DFT results

When Cr3B4 (Immm) is measured, a = 2.952, b = 2.986, c = 13.02 Å (diffraction, on the paper's own axes). Cr<sub>3</sub>B<sub>4</sub> [Immm, no. 71] was studied in r2SCAN, where its lattice constant b equals 3.063 Å and its lattice constant c equals 12.851 Å.